Simulation summary

revPBE run on perovskite KMgF3 (Pm-3m) finished: c33 = 103 GPa, c44 = 41.3 GPa, c66 = 41.3 GPa [lab value: C44 = 50 GPa (298 K, ultrasonic pulse superposition)]
r²SCAN run on Cu₆TiGeS₈ (F4̄3m) finished: position of the reflectivity dip = 600 nm, R_min at the reflectivity dip = 26 %
r²SCAN run on LaAl2B28 (P1) finished: energy above the hull (EAH) = 15 meV per atom, cohesive energy E_c = 6.10 eV per atom, calculated density = 3.25 g/cm3
r²SCAN run on Ca₃Au₄Ga₄ (Immm) finished: ε″ (interband, 0.5 eV) = 90, ε″ (interband, 0.75 eV) = 55, ε″ (interband, 1 eV) = 41, ε″ (interband, 1.25 eV) = 25, ε″ (interband, 1.5 eV) = 16, ε″ (interband, 2 eV) = 8.6
r²SCAN run on Sc₅SeS₄ (Immm) finished: K_0 = 102 GPa
r²SCAN run on Y₂B₄C (Immm) finished: average QTAIM charge of Y = 1.73 e, average QTAIM charge of B = -0.22 e, average QTAIM charge of C = -2.57 e
r²SCAN run on HfTiZn₂ (Fm3̄m) finished: distance between the nearest hafnium and zinc atoms = 2.78 Å, distance between the nearest titanium and zinc atoms = 2.78 Å
r2SCAN+U run on Na2Co(CO3)(SO4) (P21) finished: average QTAIM charge of Na = 0.90 e, average QTAIM charge of Co = 1.45 e, average QTAIM charge of C = 2.37 e, average QTAIM charge of S = 4.08 e, average QTAIM charge of O = -1.39 e
r2SCAN+rVV10 run on C₆H₁₀Br₄FeN₂ (P2₁/m) finished: magnetization M = 0.0 μ_B/atom
DD-r2SCANH run on ScF₃ (P6/mmm) finished: calculated energy gap = 13.3 eV
LDA (VWN) run on TiVNi₂Si₄ (P4/mmm) finished: electronic density of states near the Fermi level (within about 0.2 eV) = 0.669 states/eV per atom, spin polarization ratio near the Fermi energy = 18.27 %, largest local magnetic moment (spin contribution) = 0.450 μB
PBEsol run on Ta₆W₅SnSb (P4mm) finished: K_0 = 174 GPa